Q: What does HSE give for Rb2Pd3Te4 (space group Fddd)?
A: The theoretical bandgap is 1.04 eV.

Task: estimate the GGA-PBEsol result for MgCuO2 (space group R3m).
Answer: density of states within about 0.2 eV of the Fermi energy 0.747 states/eV per atom and mean carrier speed at the Fermi energy 1.911 10⁵ m/s

Task: estimate the GGA-PBE result for corundum-type In2S3.
Answer: E_form -0.53 eV per atom
In the lab, In2S3 (SOL-A) shows a formation enthalpy of -85 kcal/mol (298 K).

Q: What does r2SCAN+D4 give for GaTeI (space group P21/c)?
A: The V/N is 35.6 Å^3/atom.

Task: estimate the r²SCAN result for HfAu2Zn (space group Fm-3m) (remark: doubtful).
Answer: mean carrier speed at the Fermi energy 7.689 10⁵ m/s

Task: estimate the r²SCAN result for tetragonal NbO(PO4).
Answer: static εr 11.1

Task: estimate the r2SCAN+rVV10 result for Ag2ICl (space group P3m1).
Answer: electron effective mass m* 0.28 mₑ

Task: estimate the r²SCAN result for SrPdGe3 (space group I4mm).
Answer: mean imaginary relative permittivity ε″ due to interband transitions in the 800–2500 nm range 29.9, mean absorption cross section per unit volume of a small sphere in water at wavelengths from 700 to 1350 nm 6.0 μm² per μm³ and mean absorption cross section per unit volume of a small sphere in water at wavelengths from 400 to 700 nm 14.4 μm² per μm³

Q: What does r2SCAN+rVV10 give for HfPS2 (space group P-3m1) (remark: the crystal is unstable)?
A: The S release energy relative to solid S is 0.79 eV per S atom.

Task: estimate the LDA (VWN) result for GaAl3N4 (space group P3m1).
Answer: theoretical bandgap 3.53 eV
In experiments on Al0.75Ga0.25N (alloy, wurtzite, P63mc), the band gap is 5.25 eV (film, 300 K, deep-UV photoluminescence).

Task: estimate the VASP (PBE+U) result for a 25 nm layer of Ga22In14N36:Be.
Answer: trap energy ET − EV 0.7638 eV, log₁₀ of the Shockley-Read-Hall (SRH) carrier lifetime -8.42 s and log₁₀ of the internal quantum efficiency at a current density of 10 A/cm² -1.59 %

Q: What does r²SCAN give for LuZnAsO (space group R-3m)?
A: The bulk modulus B is 103 GPa.

Task: estimate the the RPA on formation and cohesion (on PBEsol's orbitals) result for Ti4MoSiB2 (space group I4/mcm) (remark: from hcp Ti).
Answer: compound formation energy from RPA total energies -0.70 eV per atom

Q: What does GGA-PBE give for the (100) surface of In3P2Sb (space group I-4m2) (8.6 Å thick film) (remark: doubtful: it includes the strain energy of another functional's geometry)?
A: The E_surf is 0.47 J/m^2.

Q: What does rev-vdW-DF2 give for NaMgN (space group P4/nmm)?
A: The theoretical bandgap is 0.83 eV.

Q: What does r²SCAN give for LaMnON (space group Pmmn)?
A: The density is 5.93 g/cm3, the energy relative to the most stable decomposition products is 76 meV atom⁻¹ and the cohesive energy is 5.66 eV per atom.